The electron affinity of the niobium atom is 0.92 eV. Molybdenum's electron affinity is 0.75 eV. The measured electron affinity of ruthenium is 1.05 eV. In the gas phase, rhodium has an electron affinity of 1.14 eV as a free atom. Palladium has an electron affinity of 0.56 eV. The element silver has an electron affinity of 1.30 eV. What is the electron affinity of cadmium? It is zero or negative, since the atom doesn't bind an extra electron. In the gas phase, indium has an electron affinity of 0.38 eV as a free atom. Tin has an electron affinity of 1.11 eV. Tables give the electron affinity of antimony as 1.05 eV.